[HSE06] alpha-tellurium dioxide, S_O defect (remark: further charges may be stable): (+4/0) transition level above the valence band = 1.46 eV, (+4/0) transition level below the conduction band = 2.70 eV, (0/-2) transition level above the valence band = 3.29 eV, (0/-2) transition level below the conduction band = 0.87 eV
[r2SCAN+rVV10] CsHfS3 in C2/c: VB1–VB2 splitting = 0.00 eV
[HSE06] two-layer pseudowollastonite (calcium metasilicate), Va_O defect, site 8f at 0.23 0.4 0.39 (remark: further charges may be stable): (+1/0) donor level above the valence band = 3.03 eV, (+1/0) donor level below the conduction band = 3.51 eV
[r2SCAN+U] Sr2La2CoFeO8 in Pm (remark: has imaginary modes; without LO-TO splitting): ω_max(Γ) = 648 1/cm
[r2SCAN+U] NaLaCoWO6 in P21, at 300 K: cutoff frequency for 50% of the phonon heat transport = 51 1/cm, cutoff frequency for 90% of the phonon heat transport = 167 1/cm
[MACE-MPA-0+D3(BJ) (machine-learned potential)] MoSTe in P63mc, P substituting for S, 1 in 8: substitutional energy = 1.43 eV
[r2SCAN] Ba3Sn8Bi in P3m1: average Bader charge of Ba = 1.21 e, average Bader charge of Sn = -0.39 e, average Bader charge of Bi = -0.49 e
[r2SCAN] Ba-Zn-Al compound BaZn6Al2 in P4/mmm: number of electrons in occupied 5p states per Ba atom = 6.0, band center ε_5p − EF of occupied Ba states = -13.33 eV, number of electrons in occupied 3d states per Zn atom = 10, band center ε_3d − EF of occupied Zn states = -7.72 eV, number of electrons in occupied 3p states per Al atom = 3.2, band center ε_3p − EF of occupied Al states = -2.77 eV
[r2SCAN] Na2WO4 (disodium tungstate) in I-42m (remark: without LO-TO splitting): ω_max(Γ) = 939 1/cm; vs lab value: Na2WO4 (cubic spinel, Fd-3m): highest zone-centre phonon 925 cm⁻¹ (powder, 300 K, Raman spectroscopy)
[r2SCAN+rVV10] Rh4Si5Se3 in P1: atomic volume = 16.6 Å3/atom
[r2SCAN] Ba2HfTaS6 (barium hafnium tantalum sulfide) in R-3m: calculated electronic band gap Eg with SOC included = 0.00 eV
[r2SCAN] AgSiP in R3m (remark: signs depend on the cell's orientation): second harmonic generation (SHG) coefficient d33 = -28.1 pm/V, second harmonic generation (SHG) coefficient d31 = -7.14 pm/V, second harmonic generation (SHG) coefficient d22 = 6.60 pm/V
[r2SCAN+U] PbFeO(BO3) in Pnma: effective hole mass parallel to a = 5.0 m_0, effective hole mass along the crystallographic c axis = 8.3 m_0, hole eff. mass (b direction) = 9.6 m_0
[r2SCAN+rVV10] beta-germanium diselenide in P21/c: shear modulus of elasticity = 9.7 GPa, modulus of elasticity in tension = 23.7 GPa, ν = 0.22, mass density = 4.34 g/cm³, bulk modulus = 12.6 GPa, universal anisotropy index A^U = 2.3; vs lab value: density 4.39 g/cm³ (layered, α-GeS2 type); GeSe2 (amorphous): shear modulus 10 GPa, Young's modulus 27.5 GPa
[r2SCAN] Ag-Au compound AgAu5 in Cm: main component Vzz of the EFG tensor at Ag = 2.39 ×10²¹ V/m², quadrupole asymmetry parameter for silver = 0.53
[MACE-MPA-0 (machine-learned potential)] AgNi2VS4 (silver nickel vanadium sulfide) in P-42m, +2.4% uniaxial strain along [110], other dimensions held: wavenumber of the lowest-lying optical phonon at the Brillouin zone centre (negative if imaginary) = 47.86 1/cm